DFT results

crystal & symmetry & case & functional & remark & result & experimental value \\
\hline
YLuCo6B4 & P6/mmm & - & PET-OMAD-S (machine-learned potential) & - & V/N 10.4 Å^3/atom & - \\
RbS3Cl & R3m & - & PBEsol & doubtful & direction-averaged hole mass m$_{h}$ (harmonic mean) 2.688 m0 & - \\
Li3Au & Fm-3m & -3% uniaxial strain along [001] & PET-OMAD-S (machine-learned potential) & - & total energy per atom referenced to zero strain 0.397 meV per atom; σ$_{uniaxial}$ (tensile > 0) -0.329 GPa & - \\
C1 Ge3 Si4 & Amm2, no. 38 & S-for-C substitution, 1 in every 4 substituted & optB88-vdW & doubtful: it includes the strain energy of another functional's geometry & substitution energy -2.75 eV & - \\
fluorite-type PtAl2 & Fm-3m & +3% biaxial strain in the (110) plane & r2SCAN & - & V/N 17.5 Å^3/atom & unstrained PtAl2 (Fm-3m): volume 17.20 Å³/atom (diffraction) \\
ReSi & Pm-3m & - & r2SCAN & - & magnetic moment per atom 0.00 μ_B/atom & - \\
Al1 Ir2 Y6 & Immm, no. 71 & - & PBE & - & V/N 25.8 Å^3/atom & - \\
RbLuHgSe3 & Cmcm & - & r2SCAN+rVV10 & without LO-TO splitting & highest optical phonon frequency at Γ 205 cm^-1 & - \\
Cd1 F1 H1 O1 & Pmn2$_{1}$, no. 31 & - & DD-r2SCANH with spin-orbit coupling & - & computed band-gap energy 5.62 eV & - \\
NbRe2 & I4/mmm & - & rev-vdW-DF2 & - & V/N 15.8 Å^3/atom & - \\
Al12 Pd1 & Cmmm, no. 65 & - & r2SCAN & - & computed band-gap energy 0.00 eV & - \\
Al1 Nb1 Rh1 Ru1 & P4mm, no. 99 & - & PET-OMat-S (machine-learned potential) & - & bulk elastic modulus 205 GPa & - \\
Ge1 Li2 O6 Te1 & R3, no. 146 & - & r2SCAN & - & density 4.96 g/cc; ΔE vs. competing phases -19 meV per atom; E$_{coh}$ 4.38 eV per atom & - \\
Al2 Co2 Fe1 Ti1 & P$\bar{3}$m1, no. 164 & - & PBE & - & density 6.33 g/cc; ΔE vs. competing phases 27 meV per atom; E$_{coh}$ 5.07 eV per atom; electronic DOS g(E$_{F}$) 0.17 per eV per atom & - \\
rock salt RbCl & Fm$\bar{3}$m, no. 225 & - & PBEsol, quasi-harmonic to first order & - & mean linear thermal expansivity at 300 K calculated with the PBEsol functional 38.4 ×10⁻⁶ K⁻¹; Grüneisen γ (PBEsol, 300 K) 1.59 & linear thermal expansion coefficient 38.13 10⁻⁶/K (powder, 293 to 463 K, X-ray diffraction), Grüneisen parameter 0 (NaCl structure, thermodynamic, low temperature) \\
SrPbAlNbO6 & F-43m & - & r2SCAN & - & E$_{form}$ -2.83 eV per atom & - \\
CdCl2-type NiI$_{2}$ & R$\bar{3}$m, no. 166 & start: HSE06 & DFT (HSE06) & - & HSE06 band gap before the G0W0 quasiparticle correction 2.40 eV & - \\
defect chalcopyrite ZnGa$_{2}$S$_{4}$ & - & temperature: 300, bands: hse06, carriers: holes, doping: 19 & AMSET (r2SCAN's bands fitted to HSE06's, with spin-orbit coupling) & - & ratio of POP to total scattering rate for holes in the pristine crystal at T = 300 K 78 %; Fröhlich scattering rate for holes in the pristine material at 300 K 75.7 per ps; Seebeck coefficient calculated with AMSET at 300 K and a hole concentration of 10¹⁹ cm⁻³ 406 uV/K & - \\
Tc2 U1 & Cmcm, no. 63 & - & r2SCAN & - & density 13.53 g/cc; ΔE vs. competing phases 65 meV per atom; E$_{coh}$ 6.06 eV per atom; electronic DOS g(E$_{F}$) 1.25 per eV per atom & - \\
F1 O4 V2 & Pmmn, no. 59 & double counting: fixed, kelvin: 600 & PBEsol+DMFT at 600 K with a fixed double counting & - & smaller of the magnetic-ion shares of the valence and conduction band edge states in DMFT, taken as 0 when no gap exists or a wide band sets it 0.0 % & - \\
Tc2CH & P63/mmc & - & r2SCAN & - & E$_{form}$ -0.03 eV per atom & - \\
Ni2 Sn1 Tm1 & Fm$\bar{3}$m, no. 225 & - & PBE & 4f moments left out & magnetic moment per atom 0.00 μ_B/atom & - \\
TiAl3-type TaGa$_{3}$ & - & - & r2SCAN with the coupling to phonons & - & Sommerfeld constant γ from r2SCAN 1.76 mJ/(mol K²) & - \\
As1 Ni1 Pd1 & Imm2, no. 44 & spin-paired calculation & r2SCAN & - & E$_{form}$ -0.35 eV per atom & - \\
−2%-strained Si(111) terminated with H, OH and SH in a 1:1:1 ratio & - & - & HSE06 & - & ionization potential (IP) 5.10 eV; EA 4.19 eV & - \\
Ir3 La2 Li1 & P6$_{3}$/mmc, no. 194 & - & PBE & - & V/N 19.0 Å^3/atom & - \\
In1 Na1 Se2 & I$\bar{4}$2d, no. 122 & - & r2SCAN & - & density 4.04 g/cc; ΔE vs. competing phases 9 meV per atom; E$_{coh}$ 3.14 eV per atom & - \\
Cs1 Ga1 H1 O10 P3 & P2/c, no. 13 & - & r2SCAN & - & density 3.27 g/cc; ΔE vs. competing phases -7 meV per atom; E$_{coh}$ 5.05 eV per atom & Cs1 Ga1 H1 O10 P3 (orthorhombic): density 3.302 g/cm³ (calculated from X-ray cell) \\
C1 Mg1 N2 & C2/m, no. 12 & - & PBEsol & - & bulk elastic modulus 104 GPa & - \\
NaLiSe & F-43m & - & PBEsol & - & density 2.719 g/cc; mean distance to the closest neighbouring atom 2.785 Å; avg. distance from Li to its 4 NNs 2.785 Å; avg. distance from Na to its 4 NNs 2.785 Å & - \\
C2 O4 Ta1 & C2/m, no. 12 & - & r2SCAN+rVV10 & - & density 4.33 g/cc; E$_{coh}$ 6.74 eV per atom & - \\
InTe & Fm-3m & - & r2SCAN & - & mean density of states in a window of roughly ±0.2 eV centred on E$_{F}$ 0.470 states/eV per atom; average Fermi velocity 9.657 10⁵ m/s & - \\